Simulation summary

Calculations on ScRh3Ga2 in Cmmm with r2SCAN yield a shear modulus G of 74.5 GPa, a modulus of elasticity of 198 GPa, a Poisson's ratio ν of 0.33, a density ρ of 9.49 g/cm^3, a bulk modulus of 188 GPa and a universal elastic anisotropy index of 0.56.

With r2SCAN, we obtain for MoNi in P4/nmm a shear modulus G of 60 GPa and a modulus of elasticity of 166 GPa.

Calculations on GaGe2Si4As in R3m with r2SCAN yield a shear modulus G of 61 GPa and a modulus of elasticity of 147 GPa.

With r2SCAN, we obtain for Sc6ZnP2Se3 in C2/m a shear modulus G of 49.8 GPa, a modulus of elasticity of 125 GPa, a Poisson's ratio ν of 0.26, a density ρ of 4.42 g/cm^3, a bulk modulus of 86.9 GPa and a universal elastic anisotropy index of 0.88.

Calculations on MgCoCr4O8 in I-4m2 with r2SCAN+U yield a shear modulus G of 76.4 GPa, a modulus of elasticity of 202 GPa, a Poisson's ratio ν of 0.32, a density ρ of 4.79 g/cm^3, a bulk modulus of 192 GPa and a universal elastic anisotropy index of 0.40.

Calculations on Li2O in Fm-3m with r2SCAN+rVV10 yield a shear modulus G of 77 GPa and a modulus of elasticity of 179 GPa. Experimentally, it has a Young's modulus of 140 GPa (ceramic).

With r2SCAN+U, we obtain for Ti3CoBa8Si8O32 in P4 a shear modulus G of 40.9 GPa, a modulus of elasticity of 107 GPa, a Poisson's ratio ν of 0.30, a density ρ of 4.44 g/cm^3, a bulk modulus of 82.4 GPa and a universal elastic anisotropy index of 1.1.

With r2SCAN+rVV10, we obtain for La8CN3 in C2/m a shear modulus G of 13.0 GPa, a modulus of elasticity of 35.6 GPa, a Poisson's ratio ν of 0.36, a density ρ of 6.12 g/cm^3, a bulk modulus of 42.3 GPa and a universal elastic anisotropy index of 12.

Calculations on Ba2BeAs2 in Ibam with r2SCAN+rVV10 yield a shear modulus G of 23.0 GPa, a modulus of elasticity of 58.3 GPa, a Poisson's ratio ν of 0.27, a density ρ of 5.07 g/cm^3, a bulk modulus of 42.1 GPa and a universal elastic anisotropy index of 0.83.

Calculations on FeTaAs in Pnma with r2SCAN yield a shear modulus G of 82 GPa.

Calculations on Au2AgNb in P4/mmm with r2SCAN yield a shear modulus G of 42.2 GPa, a modulus of elasticity of 116 GPa, a Poisson's ratio ν of 0.37, a density ρ of 14.2 g/cm^3, a bulk modulus of 149 GPa and a universal elastic anisotropy index of 0.69.

With r2SCAN, we obtain for PdLaO3 in Pnma a shear modulus G of 33.1 GPa, a modulus of elasticity of 93.3 GPa, a Poisson's ratio ν of 0.41, a density ρ of 7.49 g/cm^3, a bulk modulus of 173 GPa and a universal elastic anisotropy index of 0.92.

With r2SCAN, we obtain for ordered Cs0.25K0.75LuHfO4 in C2/m a shear modulus G of 27 GPa and a modulus of elasticity of 69 GPa.

With r2SCAN+rVV10, we obtain for BiIn2O3F3 in P21212 a shear modulus G of 33 GPa and a modulus of elasticity of 91 GPa.

With r2SCAN, we obtain for PdVNb6 in I4/mmm a shear modulus G of 48.1 GPa, a modulus of elasticity of 132 GPa, a Poisson's ratio ν of 0.37, a density ρ of 8.65 g/cm^3, a bulk modulus of 172 GPa and a universal elastic anisotropy index of 0.08.

With r2SCAN, we obtain for Sc2BaF8 in C2 a shear modulus G of 24.2 GPa, a modulus of elasticity of 62.3 GPa, a Poisson's ratio ν of 0.28, a density ρ of 3.85 g/cm^3, a bulk modulus of 47.4 GPa and a universal elastic anisotropy index of 1.2.

With r2SCAN, we obtain for AlIn2Pt2PdTi3 in Amm2 a shear modulus G of 66.2 GPa, a modulus of elasticity of 173 GPa, a Poisson's ratio ν of 0.31, a density ρ of 9.82 g/cm^3, a bulk modulus of 148 GPa and a universal elastic anisotropy index of 0.24.

With r2SCAN, we obtain for Ag7Pd3 in C2/m a shear modulus G of 37.5 GPa, a modulus of elasticity of 102 GPa, a Poisson's ratio ν of 0.36, a density ρ of 10.8 g/cm^3, a bulk modulus of 125 GPa and a universal elastic anisotropy index of 1.4.

Calculations on PtNaKP2 in Cmcm with r2SCAN yield a shear modulus G of 16.1 GPa, a modulus of elasticity of 41.4 GPa, a Poisson's ratio ν of 0.29, a density ρ of 4.61 g/cm^3, a bulk modulus of 30.5 GPa and a universal elastic anisotropy index of 1.6.

With r2SCAN, we obtain for AuPd2Ba in R-3m a shear modulus G of 32.1 GPa, a modulus of elasticity of 86.1 GPa, a Poisson's ratio ν of 0.34, a density ρ of 10.7 g/cm^3, a bulk modulus of 90.7 GPa and a universal elastic anisotropy index of 0.37.

Calculations on Sn4IrRh in P4/mmm with r2SCAN yield a shear modulus G of 35.5 GPa, a modulus of elasticity of 97.0 GPa, a Poisson's ratio ν of 0.37, a density ρ of 9.96 g/cm^3, a bulk modulus of 122 GPa and a universal elastic anisotropy index of 0.04.

Calculations on ZnCa2BaSe4 in Cmcm with r2SCAN+rVV10 yield a shear modulus G of 25.9 GPa, a modulus of elasticity of 65.9 GPa, a Poisson's ratio ν of 0.27, a density ρ of 4.61 g/cm^3, a bulk modulus of 48.2 GPa and a universal elastic anisotropy index of 0.65.

Calculations on GaCaF6 in Fm-3m with r2SCAN yield a shear modulus G of 15.0 GPa, a modulus of elasticity of 41.7 GPa, a Poisson's ratio ν of 0.38, a density ρ of 2.65 g/cm^3, a bulk modulus of 60.4 GPa and a universal elastic anisotropy index of 18.

With r2SCAN, we obtain for monazite lanthanum orthophosphate a shear modulus G of 53.5 GPa, a modulus of elasticity of 139 GPa, a Poisson's ratio ν of 0.30, a density ρ of 5.03 g/cm^3, a bulk modulus of 113 GPa and a universal elastic anisotropy index of 0.58. In experiments on LaPO4 (P21/c), the shear modulus is 58 GPa (polycrystal), the Young's modulus is 151 GPa (polycrystal), the Poisson's ratio is 0.28 (monazite), the density is 5.08 g/cm³ (monazite, calculated from cell) and the bulk modulus is 117 GPa (polycrystal).

With r2SCAN, we obtain for Nb3CoS6 in P6322 a shear modulus G of 62 GPa and a modulus of elasticity of 151 GPa.

With r2SCAN, we obtain for Ca3Si2O7 in P21/c a shear modulus G of 48 GPa and a modulus of elasticity of 123 GPa.

With r2SCAN, we obtain for Mn7Ti10C2 in I4/mmm a shear modulus G of 67 GPa and a modulus of elasticity of 167 GPa.

Calculations on ReCl6 in R-3 with r2SCAN+rVV10 yield a shear modulus G of 10.6 GPa, a modulus of elasticity of 26.5 GPa, a Poisson's ratio ν of 0.26, a density ρ of 3.99 g/cm^3, a bulk modulus of 18.0 GPa and a universal elastic anisotropy index of 0.26.

Calculations on orthorhombic-I hafnium dioxide with r2SCAN yield a shear modulus G of 124 GPa, a modulus of elasticity of 317 GPa, a Poisson's ratio ν of 0.28, a density ρ of 10.5 g/cm^3, a bulk modulus of 239 GPa and a universal elastic anisotropy index of 0.11. As measured, it has a bulk modulus of 220 GPa (at room temperature, by x-ray diffraction under pressure). As measured, HfO2 (P21/c) has a shear modulus of 109.2 GPa (powder, sonic resonance at room temperature). As measured, HfO2 (monoclinic, P21/c) has a Young's modulus of 240 GPa (298 K). As measured, HfO2 (phase not stated) has a Poisson's ratio of 0.2. As measured, HfO2 (tetragonal, P42/nmc) has a density of 10.1 g/cm³.

With r2SCAN, we obtain for Ni12Eu2P7 in P-6 a shear modulus G of 69.4 GPa, a modulus of elasticity of 183 GPa, a Poisson's ratio ν of 0.32, a density ρ of 7.77 g/cm^3, a bulk modulus of 166 GPa and a universal elastic anisotropy index of 0.07.

Calculations on SnNa4Se4 in P-421c with r2SCAN+rVV10 yield a shear modulus G of 9.8 GPa, a modulus of elasticity of 25.9 GPa, a Poisson's ratio ν of 0.33, a density ρ of 3.68 g/cm^3, a bulk modulus of 24.3 GPa and a universal elastic anisotropy index of 1.0. In experiments on SnNa4Se4 (tetragonal), the density is 3.607 g/cm³ (single crystal, calculated from X-ray cell).

With r2SCAN, we obtain for CsClO2 in Cmcm a shear modulus G of 6.8 GPa, a modulus of elasticity of 17.9 GPa, a Poisson's ratio ν of 0.33, a density ρ of 3.60 g/cm^3, a bulk modulus of 16.0 GPa and a universal elastic anisotropy index of 0.66.